Computed values

- tetragonal silver thiogallate: DFT (r2SCAN) hydrostatic pressure coefficient of the energy gap 47.3 meV/GPa, theoretical bandgap volume deformation potential αV -3.23 eV, theoretical slope of the minimum direct gap vs. ln(V/V0) -3.23 eV, incompressibility K 68.4 GPa [lab value: bulk modulus = 72.2 GPa (average of published measurements)]
- K2Cu(C2O4)2·4H2O (P21/c): r2SCAN+rVV10 hydrostatic pressure coefficient of the energy gap 7.5 meV/GPa, theoretical bandgap volume deformation potential αV -0.18 eV, theoretical slope of the minimum direct gap vs. ln(V/V0) 0.71 eV, incompressibility K 23.7 GPa
- AgAu2F8 (P-1): r2SCAN+rVV10 hydrostatic pressure coefficient of the energy gap -53.5 meV/GPa, theoretical bandgap volume deformation potential αV 1.86 eV, logarithmic derivative of the magnetic moment with respect to volume 0.26, incompressibility K 34.8 GPa
- Sn3Se2S2 (C2/m): r2SCAN+rVV10 hydrostatic pressure coefficient of the energy gap -118 meV/GPa, theoretical bandgap volume deformation potential αV 3.49 eV, theoretical slope of the minimum direct gap vs. ln(V/V0) 2.07 eV, incompressibility K 29.7 GPa
- Sn2SiF8 (C2/m): r2SCAN+rVV10 hydrostatic pressure coefficient of the energy gap -78.9 meV/GPa, theoretical bandgap volume deformation potential αV 1.69 eV, theoretical slope of the minimum direct gap vs. ln(V/V0) 1.83 eV, incompressibility K 21.4 GPa
- ordered Mg2.5Zn0.5N2 (Pmmn): DFT (r2SCAN) hydrostatic pressure coefficient of the energy gap 34.9 meV/GPa, theoretical bandgap volume deformation potential αV -4.27 eV, theoretical slope of the minimum direct gap vs. ln(V/V0) -4.67 eV, incompressibility K 122 GPa
- C7H6CuMo2N4O7 (P-1): r2SCAN+rVV10 hydrostatic pressure coefficient of the energy gap -36.8 meV/GPa, theoretical bandgap volume deformation potential αV 1.25 eV, theoretical slope of the minimum direct gap vs. ln(V/V0) 1.34 eV, incompressibility K 34.0 GPa
- Sr3Ta6Si4O26 (P-62m): DFT (r2SCAN) hydrostatic pressure coefficient of the energy gap 56.6 meV/GPa, theoretical bandgap volume deformation potential αV -5.33 eV, theoretical slope of the minimum direct gap vs. ln(V/V0) -5.32 eV, incompressibility K 94.1 GPa
- Gd3Cu3Sb4 (I-43d): DFT (r2SCAN) hydrostatic pressure coefficient of the energy gap -2.4 meV/GPa, theoretical bandgap volume deformation potential αV 0.20 eV, theoretical slope of the minimum direct gap vs. ln(V/V0) -0.58 eV, logarithmic derivative of the magnetic moment with respect to volume 0.02, incompressibility K 80.2 GPa
- MgWO4 (magnesium tungstate) (C2/c): r2SCAN+rVV10 hydrostatic pressure coefficient of the energy gap -66.7 meV/GPa, theoretical bandgap volume deformation potential αV 2.80 eV, theoretical slope of the minimum direct gap vs. ln(V/V0) 2.80 eV, incompressibility K 42.0 GPa [lab value: MgWO4 (wolframite, P2/c): pressure slope of the gap = 13 meV/GPa (single crystal, direct gap, approximate slope, up to 10 GPa, optical absorption), bulk modulus = 160 GPa (powder, high-pressure x-ray diffraction)]
- C26H36N4O8Zn (P-1): r2SCAN+rVV10 hydrostatic pressure coefficient of the energy gap -202 meV/GPa, theoretical bandgap volume deformation potential αV 2.20 eV, theoretical slope of the minimum direct gap vs. ln(V/V0) 1.93 eV, incompressibility K 10.9 GPa
- GdCuO2 (P63/mmc): DFT (r2SCAN) hydrostatic pressure coefficient of the energy gap 2.8 meV/GPa, theoretical bandgap volume deformation potential αV -0.34 eV, theoretical slope of the minimum direct gap vs. ln(V/V0) -0.60 eV, logarithmic derivative of the magnetic moment with respect to volume 0.02, incompressibility K 120 GPa
- YAlTiO5 (Pbam): DFT (r2SCAN) hydrostatic pressure coefficient of the energy gap 7.1 meV/GPa, theoretical bandgap volume deformation potential αV -1.32 eV, theoretical slope of the minimum direct gap vs. ln(V/V0) -0.42 eV, incompressibility K 185 GPa
- CsSb2F7 (C2/c): DFT (r2SCAN) hydrostatic pressure coefficient of the energy gap 25.7 meV/GPa, theoretical bandgap volume deformation potential αV -0.43 eV, theoretical slope of the minimum direct gap vs. ln(V/V0) -0.43 eV, incompressibility K 16.9 GPa
- Y2Si3O3N4 (P-421m): DFT (r2SCAN) hydrostatic pressure coefficient of the energy gap 8.7 meV/GPa, theoretical bandgap volume deformation potential αV -1.49 eV, theoretical slope of the minimum direct gap vs. ln(V/V0) -2.11 eV, incompressibility K 170 GPa
- C3H10Br3NSn (P21): r2SCAN+rVV10 hydrostatic pressure coefficient of the energy gap -269 meV/GPa, theoretical bandgap volume deformation potential αV 2.90 eV, theoretical slope of the minimum direct gap vs. ln(V/V0) 2.90 eV, incompressibility K 10.8 GPa